Computed values

Q: What does r2SCAN with HSE06 band edges give for the point defect Vac_Cs in CsTaB2O6 (space group No. 31) (remark: further charges may be stable)?
A: The charge-state transition level (-/0) referenced to the VBM is 1.31 eV and the charge-state transition level (-/0) under the CBM is 3.63 eV.

Q: What does HSE06 hybrid DFT give for the tetragonal AlInP2(112) [zincblende (110)]/tetragonal InGaP2(112) [zincblende (110)] heterojunction, coincidence cell 2 (remark: not checked against measurements)?
A: The valence-band edge of the film above that of the substrate is -0.24 eV and the conduction-band edge of the film above that of the substrate is 0.15 eV.

Q: What does r2SCAN+D3(BJ)-ATM give for barium metal (space group No. 229) ((001) plane strained biaxially by -1.5%)?
A: The calculated energy gap is 0.0 eV.
As measured, unstrained Ba (bcc, Im-3m) has a band gap of 0 eV (a metal, no gap).

Q: What does r2SCAN with HSE06 band edges give for the point defect Al_Mg in LiNbO3-type magnesium metatitanate (space group No. 161) (remark: further charges may be stable)?
A: The charge-state transition level (0/+) referenced to the VBM is 4.24 eV and the charge-state transition level (0/+) under the CBM is 0.87 eV.

Task: estimate the r2SCAN+rVV10 result for Ac2CoSi (space group No. 164) (remark: the magnetic order is undecided).
Answer: maximum magnetic moment on an individual atom 0.77 Bohr magnetons, Js 0.03 T and magnitude of the spin polarization at the Fermi level 12 %

Q: What does r2SCAN meta-GGA give for Mn2CoPo3 (space group No. 119)?
A: The maximum magnetic moment on an individual atom is 4.41 Bohr magnetons, the Js is 0.00 T and the magnetic energy difference ΔE = E_other − EFM (lowest-energy other order) is -110.9 meV per magnetic atom.

Task: estimate the r2SCAN with spin–orbit coupling result for InGeSe (space group No. 166) (remark: The undoped crystal's own electrons and holes change the coefficient by 10 μV/K or more up to 10¹⁸ per cm³ at 600 K and up to 10¹⁹ at 900 K, and the second set's often at heavier doping and lower temperature too. Those values hang on the gap, and on giving electrons and holes the same relaxation time. r2SCAN usually makes a gap too narrow. HSE06 gives these bands a gap of 0.71 eV).
Answer: intrinsic thermopower at room temperature -311 uV/K, intrinsic thermopower at 600 K -169 uV/K and intrinsic thermopower at 900 K -119 uV/K

Q: What does DFT-LDA give for lithium gallium ditelluride (space group No. 166)?
A: The electronic DOS in a window of about ±0.2 eV centered on the Fermi energy is 0.392 states/eV per atom and the Fermi-surface average of vF is 4.707 10⁵ m/s.

Task: estimate the r2SCAN meta-GGA result for ScPt6Sb (space group No. 123).
Answer: L* value 81, redness (a*) -1, b* value -2 and C* (CIELAB color) 2

Task: estimate the r2SCAN meta-GGA result for the (101) surface of NbFeAs (space group Pnma) (ending in NbAs over Nb).
Answer: vacuum work function 4.1 eV

Task: estimate the optB88-vdW result for MoIr (space group No. 123).
Answer: volume 15 Å³/atom
When MoIr (Pmma) is measured, the volume is 14.64 Å³/atom (diffraction).

Task: estimate the r2SCAN meta-GGA result for δ-NbNi3 (T = 300 K).
Answer: median phonon MFP for thermal transport 14 nm, median group velocity of heat-carrying phonons 2.5 km s⁻¹ and thermal-conductivity-weighted median phonon lifetime 7.3 ps

Task: estimate the PET-OMat-S (machine-learned potential) result for Sr2PtZn (space group No. 11).
Answer: volume 29 Å³/atom

Q: What does r2SCAN meta-GGA give for SrNp2N4 (space group No. 141)?
A: The shortest Np–N distance is 2.02 Å and the shortest Sr–N distance is 2.55 Å.

Q: What does r2SCAN meta-GGA give for Y3Au2Zn4 (space group No. 12)?
A: The stiffness matrix element C46 is -5.5 GPa.

Q: What does HSE06 hybrid DFT give for LaYCu2O2Se2 (space group No. 99)?
A: The electronic dielectric constant is 6.51, the refractive index is 2.55, the double refraction is 0.186, the below-bandgap Fresnel reflectance is 0.191 and the optical polarizability is 21.3 Å³ per formula unit.

Q: What does r2SCAN meta-GGA give for Cr3P (space group No. 223)?
A: The reflectivity (450 nm) is 66 %, the reflectivity (550 nm) is 63 %, the reflectivity (633 nm) is 60 % and the reflectivity (650 nm) is 59 %.

Q: What does r2SCAN shifted to the HSE06 gap give for Ce3CuSnS7 (space group No. 173)?
A: The optical absorption edge at 1 μm⁻¹ (direct transitions only) is 2.81 eV, the calculated excess of the optical onset over the energy gap is 0.04 eV, the optical absorption edge at 10 μm⁻¹ (direct transitions only) is 4.06 eV, the coefficient of direct absorption for 589 nm light is 0.00 per μm and the theoretical maximum power conversion efficiency of a 0.5 μm thick solar cell from direct absorption is 5.7 %.

Q: What does r2SCAN+rVV10 with HSE06 band edges give for the point defect Vac_H in C16H17N3O4 (space group No. 2) (2i site at (0.19, 0.44, 0.7))?
A: The charge-state transition level (-/0) referenced to the VBM is 1.68 eV and the charge-state transition level (-/0) under the CBM is 0.92 eV.

Task: estimate the r2SCAN meta-GGA result for Sr2NiAuP2 (space group No. 187).
Answer: imaginary part of the interband dielectric function at 0.5 eV 6.4, imaginary part of the interband dielectric function at 0.75 eV 17, imaginary part of the interband dielectric function at 1 eV 13, imaginary part of the interband dielectric function at 1.25 eV 11, imaginary part of the interband dielectric function at 1.5 eV 7.3 and imaginary part of the interband dielectric function at 2 eV 7.9

Q: What does r2SCAN with HSE06 band edges give for the point defect Vac_Na in Na3AgO2 (space group No. 72) (8g (0, 0.26, 0.25), in the defect's most favourable growth limit) (remark: further charges may be stable)?
A: The ΔHf (EF = E_VBM + Eg/2) is 0.25 eV.

Task: estimate the r2SCANh result for germylpotassium (space group No. 62).
Answer: formation energy per atom -0.2 eV per atom

Q: What does r2SCAN meta-GGA give for La2Ni4Ge3As (space group No. 99)?
A: The DOS at EF is 0.65 per eV per atom.

Q: What does DFT (PBEsol) give for Sr2Ca2Sb2Se (space group No. 139)?
A: The orientationally averaged effective hole mass (harmonic average) is 0.291 mₑ.

Task: estimate the r2SCAN meta-GGA result for La2NiIrB2N2 (space group No. 115).
Answer: unscreened plasma frequency 4.14 eV, Fermi velocity vF (rms) 5.79 ×10⁵ m/s, resistivity–mean free path product (ρλ) 17.6 ×10⁻¹⁶ Ω m², lowest free-carrier plasma energy 3.82 eV, max. plasma freq. 4.71 eV and resistivity–mean free path product along the best axis 14.7 ×10⁻¹⁶ Ω m²

Q: What does r2SCAN+rVV10 give for tetragonal AlGaAs2(100) [zincblende (110)] with a cubic Ag(110) overlayer (remark: this method failed a lab check: work of separation)?
A: The work of separation is 1.26 J m-2.

Q: What does r2SCAN with spin–orbit coupling give for Mn2Co2Ni2InAl (space group P-4m2)?
A: The spin magnetization is 1.17 T.

Task: estimate the r2SCAN meta-GGA result for Ag7Al3 (space group No. 6).
Answer: calculated energy gap 0.0 eV

Q: What does r2SCAN meta-GGA give for CsAgGeF6 (space group No. 149) (remark: without LO-TO splitting)?
A: The highest-frequency Γ mode without LO–TO splitting is 601 cm-1.

Q: What does r2SCAN with spin–orbit coupling give for holes in the valence band of hexagonal elpasolite Cs2NaGaF6 (remark: The holes are so heavy that they may hop rather than move in bands, which the calculation assumes)?
A: The maximum S²σ/τ at room temperature is 3.1 ×10¹⁰ W/(m K² s), the maximum S²σ/τ at 600 K is 3.8 ×10¹⁰ W/(m K² s) and the maximum S²σ/τ at 900 K is 3.9 ×10¹⁰ W/(m K² s).

Q: What does rMGGAC give for KBaOH (space group No. 129)?
A: The CBM effective mass is 0.60 mₑ.

Task: estimate the r2SCAN+rVV10 shifted to the HSE06 gap result for C4H12N6 (space group No. 14).
Answer: optical absorption edge at 1 μm⁻¹ (direct transitions only) 6.30 eV, calculated excess of the optical onset over the energy gap 0.36 eV, optical absorption edge at 10 μm⁻¹ (direct transitions only) 6.36 eV, coefficient of direct absorption for 589 nm light 0.00 per μm and theoretical maximum power conversion efficiency of a 0.5 μm thick solar cell from direct absorption 0.0 %